Compound & Space group & Case & Functional & Volume [Å³/atom] & experiment \\
\hline
InRhLi$_2$ & F$\bar{4}$3m, No. 216 & - & SCAN & 15.2 & - \\
elemental lead (Pb) & Im$\bar{3}$m, No. 229 & - & EAM (force field) & 31.1 & Pb (Fm-3m): volume = 30.33 Å³/atom (diffraction) \\
Zn4InScO7 & P63/mmc & +1% biaxial strain in the (0001) plane & DFT-PBE & 13.0 & - \\
rubidium hydroselenide (RbHSe) & R3m, No. 160 & - & r²SCAN+rVV10 & 28.2 & - \\
EuNi5InAs2 & P4/mmm & - & DFT (r2SCAN) & 15.3 & - \\
CuLiS & Cmme, No. 67 & - & r²SCAN+D4 & 16.7 & - \\
CaCd2P2 & P-3m1 & -1.2% biaxial strain in the (0001) plane & PBE+D4 & 21.8 & unstrained CaCd2P2 (P-3m1): volume = 22.28 Å³/atom (diffraction) \\
antimony selenide bromide (SbSeBr) & Pnma, No. 62 & - & hybrid DFT (HSE06) & 32.0 & - \\
Eu$_2$CCl$_2$ & P$\bar{3}$m1, No. 164 & - & DFT (r2SCAN) & 25.3 & - \\
IrMg$_2$Si & P6$_3$/mmc, No. 194 & - & DFT (r2SCAN) & 16.6 & - \\
LiInSb & F-43m & - & DFT (r2SCAN) & 23.3 & - \\
Cu2ZnGeTe4 & I-42m & - & PET-OMAD-S (machine-learned potential) & 26.8 & - \\
wurtzite magnesium telluride & - & - & DFT-PBEsol & 33.4 & volume = 33.00 Å³/atom (diffraction) \\
MgCr4VS8 & P2/m & - & DFT (r2SCAN) & 17.4 & - \\
scotlandite (lead sulphite) & - & - & DFT (r2SCAN) & 14.7 & volume = 14.77 Å³/atom (diffraction) \\
NbPtAl & Pnma & - & DFT (r2SCAN) & 15.9 & - \\
Ta$_3$KO$_5$F$_6$ & P$\bar{6}$, No. 174 & - & DFT (r2SCAN) & 17.1 & - \\
CaRu3Ge2 & P6/mmm & - & DFT (r2SCAN) & 17.1 & - \\
matlockite-type SrFI & - & - & DFT (LDA) & 24.5 & - \\
Zn$_2$CaSb$_2$ & P$\bar{3}$m1, No. 164 & - & DFT (r2SCAN) & 25.5 & volume = 25.50 Å³/atom (diffraction) \\
Cd3AsBr3 & P-4m2 & - & DFT (r2SCAN) & 31.2 & - \\
CsO & P63/mmc & - & revPBE+D3 & 26.2 & CsO (Immm): volume = 26.11 Å³/atom (diffraction) \\
sodium barium orthovanadate (NaBaVO$_4$) & P3m1, No. 156 & - & DFT (r2SCAN) & 15.3 & - \\
Bi$_4$PbHg$_3$Na$_2$ & P4/mmm, No. 123 & - & r²SCAN+rVV10 & 28.6 & - \\